DFT results

1T-ZrTe₂ / r2SCAN+D4 / heat of formation -1.1 eV/atom [expt.: formation enthalpy = -294.1 kJ/mol (powder, 298.15 K, fluorine combustion calorimetry)]
Pt₂Ga₃ intermetallic (P-3m1) / PET-OMAD-S (machine-learned potential) / heat of formation -0.6 eV/atom
TaIrSn intermetallic (F-43m) / r²SCAN / heat of formation -0.6 eV/atom
ZrTi2H4 (Fd-3m) / r²SCAN / heat of formation -0.5 eV/atom
potassium manganese chloride KMnCl₃ (Pnma) / GGA-PBE / heat of formation -1.5 eV/atom [expt.: KMnCl3 (phase not stated): formation enthalpy = -223.4 kcal/mol (298 K, solution calorimetry)]
mercury zinc selenide Hg₂ZnSe₃ (P3m1) / SevenNet-0 (machine-learned potential) / heat of formation -0.4 eV/atom
hafnium tantalum oxide HfTa₂O₆ (P4₂/mnm) / r²SCAN / heat of formation -3.1 eV/atom
titanium platinum nickel silicide TiPt₂NiSi₄ (Pm) / MACE-MPA-0 (machine-learned potential) / heat of formation -0.6 eV/atom
strontium iridium arsenide SrIrAs (P2₁3) / r2SCAN+rVV10 / heat of formation -0.9 eV/atom
KAgFeTe2 (I-4m2) / r²SCAN / heat of formation -0.4 eV/atom
In₃BP₄ (P-43m) / PET-OMAD-S (machine-learned potential) / heat of formation -0.1 eV/atom
PtCu2Al (Fm-3m) / PW91 / heat of formation -0.3 eV/atom
cesium barium arsenide CsBaAs (P4/nmm) / r2SCAN+rVV10 / heat of formation -1.0 eV/atom
nickel aluminum silicide Ni₃Al₂Si (Cmcm) / r²SCAN / heat of formation -0.6 eV/atom
Li4ZnAl3 (R3m) / r²SCAN / heat of formation -0.2 eV/atom
cesium magnesium platinum phosphide CsMgPt₅P₂ (P4/mmm) / r2SCAN+rVV10 / heat of formation -0.7 eV/atom
Np2IrGa8 (P4/mmm) / r²SCAN / heat of formation -0.5 eV/atom
barium manganese plutonium oxide BaMn₂PuO₆ (P4/mmm) / r2SCAN+U / heat of formation -2.7 eV/atom
cubic EuNbO₃ / r²SCAN / heat of formation -3.0 eV/atom
copper hafnium nitride CuHf₂N₂ (I4/mmm), NSP calculation / r²SCAN / heat of formation -1.4 eV/atom
full-Heusler Rh₂HfAl / r²SCAN / heat of formation -1.1 eV/atom
Li2AuGa (F-43m) / r²SCAN / heat of formation -0.5 eV/atom
BaIr2Si (P4mm) / r²SCAN / heat of formation -0.3 eV/atom
mercury zinc telluride Hg₂ZnTe₃ (P3m1) / r2SCAN+D3(BJ) (remark: doubtful: it includes the strain energy of another functional's geometry) / heat of formation -0.3 eV/atom
As₂P₂Te (P2₁) / r²SCAN / heat of formation 0.0 eV/atom
rhenium beryllium boride Re₂BeB (Cmcm) / r²SCAN / heat of formation -0.2 eV/atom
MoTeO₆ (R-3) / r2SCAN+D4 / heat of formation -1.5 eV/atom
tungsten ruthenium nitride WRuN (P4/nmm) / vdW-DF (remark: doubtful: it includes the strain energy of another functional's geometry) / heat of formation -0.1 eV/atom
cubic Li₃Sb / MACE-MPA-0 (machine-learned potential) / heat of formation -0.6 eV/atom
NiRhP (P-62m) / r²SCAN / heat of formation -0.6 eV/atom
Na₂In intermetallic (I4/mcm) / optB88-vdW / heat of formation -0.1 eV/atom
ZrNbCN (I4₁md) / PET-OMat-S (machine-learned potential) / heat of formation -1.1 eV/atom